Calculated properties

MoMnKO4F (space group #33) | DFT-HSE06 | calculated band gap 3.41 eV
AcK2RbI6 (space group #146) | r²SCAN+rVV10 | calculated band gap 4.62 eV
SnSSe(001) (space group #216), thickness t = 10.6 Å | DFT-HSE06 | calculated band gap 1.23 eV; vs observed: SnSSe (alloy, P-3m1): band gap 1.59 eV (nanostructure, diffuse reflectance)
CoSi (space group P213), on the lattice of VSi | WC | calculated band gap 0.00 eV
delafossite ScCuO2 (space group #166) | DFT-HSE06 | calculated band gap 3.60 eV; vs observed: optical gap 3.88 eV (3-layer polytype, powder, UV-vis absorption spectra)
SnAuSc (space group #189) | DFT-HSE06 | calculated band gap 0.00 eV
MgCuAgSiTe4 (space group #82), in the unit cell of AgCuCdSiTe4 | HSEsol | calculated band gap 1.54 eV
In3Rh2, (0001) surface slab, thickness ≈ 11 Å, Ga substituted for the outermost In | DFT-HSE06 | calculated band gap 0.00 eV
ZnTi2Zr (space group #123) | DFT-r2SCAN | calculated band gap 0.00 eV
AuSbS2 (space group R-3m) | DFT-HSE06 | calculated band gap 0.98 eV
CdCN2 (space group R-3m) | N12-SX | calculated band gap 0.00 eV
BiScO4 (space group P2/c) | DFT-HSE06 | calculated band gap 2.58 eV
Rb4HCl3 (space group #221) | r²SCAN0 | calculated band gap 5.25 eV
Tm3U2O10 (space group C2/m) | DFT-HSE06 (remark: 4f levels left out) | calculated band gap 1.60 eV
chalcopyrite SnCdAs2 | vdW-DF-C09 | calculated band gap 0.00 eV; vs observed: band gap 0.26 eV (chalcopyrite, 0 K)
Cu2MgSiSSe3 (space group #1), P1-type order, 67% pairs of dissimilar atoms | HSEsol | calculated band gap 2.30 eV
L1₁-ordered CuPt, under 3 GPa pressure | LDA (VWN) | calculated band gap 0.00 eV
GeSc2HfO6 (space group #187) | DFT-r2SCAN | calculated band gap 0.00 eV
YNi7Al4 (space group Pm) | HISS | calculated band gap 0.00 eV
TiBaO3 (space group #12) | DFT-HSE06 | calculated band gap 5.41 eV; vs observed: TiBaO3 (tetragonal, P4mm): band gap 3.3 eV
GaMn6Ge (space group #123), -2% (100) biaxial strain | HSEsol | calculated band gap 0.00 eV
Ca7Pb2Ge7F48 (space group R3) | DD-RSH-CAM with spin-orbit coupling | calculated band gap 8.08 eV
InBa2SbTe5 (space group #62) | DFT-HSE06 | calculated band gap 1.24 eV
AuNaRb2O (space group #123) | DFT-HSE06 | calculated band gap 1.67 eV